## tetragonal Ni₅SbAs in P4/mmm, No. 123
r2SCAN meta-GGA results
incompressibility: 179 GPa

## monoclinic InSbTe₄ in C2/m, No. 12
r²SCAN+rVV10 results
incompressibility: 46 GPa

## rhombohedral AgYIn₂I₆ in R3, No. 146
SevenNet-l3i5 (machine-learned potential) results
incompressibility: 6 GPa

## ZrCu4Al in F-43m
r2SCAN meta-GGA results
incompressibility: 149 GPa

## cubic K₂SeBr₆ in Fm3̄m, No. 225
r²SCAN+rVV10 results
incompressibility: 19 GPa
experimental value: bulk modulus = 16.7 GPa

## monoclinic PtCu₆Zn₂ in C2/m, No. 12
r2SCAN meta-GGA results
incompressibility: 161 GPa

## Co3Ni4B3 in P63mc
r2SCAN meta-GGA results
incompressibility: 228 GPa

## VTa2NbC4 in Pmmm
GGA-PBEsol results
incompressibility: 329 GPa

## orthorhombic Dy₂FeN₃ in Immm, No. 71
r2SCAN meta-GGA results
incompressibility: 190 GPa

## trigonal Rb₄SeS₃ in P31m, No. 157
r²SCAN+rVV10 results
incompressibility: 19 GPa

## B1 NbC
HSEsol results
incompressibility: 345 GPa
experimental value: bulk modulus = 281 GPa (powder, synchrotron X-ray diffraction in a diamond anvil cell to 38 GPa)

## Ta2WCo5 in Pmmm
SevenNet-0 (machine-learned potential) results
incompressibility: 221 GPa

## tetragonal Ba₂Au₄ZnGe₃ in P4̄m2, No. 115
r2SCAN meta-GGA results
incompressibility: 73 GPa

## tetragonal BaAg₂BSe₄ in I4̄2m, No. 121
r2SCAN meta-GGA results
incompressibility: 53 GPa

## tetragonal NbPd₉Sn₂ in P4/mmm, No. 123
r2SCAN meta-GGA results
incompressibility: 178 GPa

## rhombohedral Co₄Ni₃ in R3̄m, No. 166
r²SCAN+rVV10 results
incompressibility: 232 GPa